Simulation summary

Within PBEsol+DMFT, LiPd₂Sn (Fm-3m) (keeping the ZrPd₂Sn lattice) is found to have an electronic heat capacity coefficient γ of 3.724 mJ/(mol K²). The (010) surface of Fe2Zr3Si4 (C2/m) (3.9 Å film) was studied in PBEsol+DMFT, where its electronic heat capacity coefficient γ equals 21.213 mJ/(mol K²). Within PBEsol+DMFT, TiSnTe₄ (P3m1) is found to have an electronic heat capacity coefficient γ of 6.588 mJ/(mol K²). Within PBEsol+DMFT, Ag₂In₄Ni₂BiSb₃ (C2) is found to have an electronic heat capacity coefficient γ of 13.73 mJ/(mol K²). Rh (R-3m) was studied in PBEsol+DMFT, where its electronic heat capacity coefficient γ equals 4.527 mJ/(mol K²). In the lab, Rh (Fm-3m) shows a Sommerfeld coefficient of 4.9 mJ/(mol K²) (from 1.2 to 2.0 K data). ZrTiMn₂Co₂ (Pc) was studied in PBEsol+DMFT, where its electronic heat capacity coefficient γ equals 32.496 mJ/(mol K²). Within PBEsol+DMFT, Sc₂RuIr (Fm-3m) is found to have an electronic heat capacity coefficient γ of 4.584 mJ/(mol K²). Within PBEsol+DMFT, NbP (Pnma) is found to have an electronic heat capacity coefficient γ of 1.852 mJ/(mol K²). Experiment gives NbP (I41md) a Sommerfeld coefficient of 0.15 mJ/(mol K²) (below 10 K, from the heat capacity, on a single crystal). VRhAuZn (I-4m2) was studied in PBEsol+DMFT, where its electronic heat capacity coefficient γ equals 53.64 mJ/(mol K²). Within PBEsol+DMFT, K2SrCdNiS4 (Cm) is found to have an electronic heat capacity coefficient γ of 59.220 mJ/(mol K²). Within PBEsol+DMFT, Mn₂Ni₃ (R-3m) ((10-10) biaxial strain, ε = -3.6%) is found to have an electronic heat capacity coefficient γ of 36.680 mJ/(mol K²). Fe2CoNi (R3m) was studied in PBEsol+DMFT, where its electronic heat capacity coefficient γ equals 53.84 mJ/(mol K²). the YScRhPt(110) surface (P4mm) (film thickness 4.7 Å) was studied in PBEsol+DMFT, where its electronic heat capacity coefficient γ equals 6.440 mJ/(mol K²). Cs₂RhBr₅ (P4/mmm) was studied in PBEsol+DMFT, where its electronic heat capacity coefficient γ equals 8.784 mJ/(mol K²). ZrCoGe₂ (P4/nmm) was studied in PBEsol+DMFT, where its electronic heat capacity coefficient γ equals 6.084 mJ/(mol K²). CrRh₃ (Pm-3m) was studied in PBEsol+DMFT, where its electronic heat capacity coefficient γ equals 36.192 mJ/(mol K²).